formula	symmetry	theory	remark	formation energy from the elements [eV per atom]	experimental value
hexagonal Cs<sub>2</sub>W<sub>3</sub>O<sub>9</sub>(TeO<sub>3</sub>)	P6<sub>3</sub>, No. 173	HSE06+D3	-	-2.00	-
orthorhombic Pb<sub>2</sub>Ge<sub>2</sub>SSe<sub>3</sub>	Cmmm, No. 65	PET-OMat-S (machine-learned potential)	-	-0.32	-
cubic TiVRhGa	F-43m, No. 216	r2SCAN	-	-0.71	-
rhombohedral NiHf	R-3m, No. 166	MACE-MPA-0 (machine-learned potential)	-	-0.15	NiHf (Cmcm): formation enthalpy -0.5006 eV/atom (298 K, direct synthesis calorimetry)
monoclinic Ga<sub>6</sub>P<sub>5</sub>Sb	Cm, No. 8	PBEsol	-	-0.21	-
tetragonal V<sub>4</sub>MnNi<sub>15</sub>	P4/mmm, No. 123	r2SCAN	-	-0.18	-
tetragonal TiW<sub>2</sub>O<sub>6</sub>	P4<sub>2</sub>/mnm, No. 136	r²SCAN+U	-	-2.41	-
monoclinic C<sub>16</sub>H<sub>12</sub>Se<sub>2</sub>	P2<sub>1</sub>, No. 4	LDA	doubtful: it includes the strain energy of another functional's geometry	0.04	-
Ca6Pd2Ag	Immm	r2SCAN	-	-0.41	-
tetragonal LaNi<sub>2</sub>P<sub>2</sub>	P4/nmm, No. 129	r2SCAN	-	-1.06	-
hexagonal WRh<sub>5</sub>	P-62m, No. 189	TM	-	-0.17	-
orthorhombic La<sub>2</sub>CuScSe<sub>5</sub>	Cmc2<sub>1</sub>, No. 36	r2SCAN	-	-1.90	-
trigonal Sc<sub>3</sub>Ni<sub>2</sub>Ir	P-3m1, No. 164	r2SCAN	-	-0.70	-
L10 TiIr	-	r²SCAN+rVV10	-	-0.93	-
rhombohedral TaNbCuAl<sub>3</sub>	R3m, No. 160	LAK	doubtful: it includes the strain energy of another functional's geometry	-0.49	-
orthorhombic Ti<sub>6</sub>RuCu<sub>5</sub>	Cmm2, No. 35	r²SCAN+rVV10	-	-0.16	-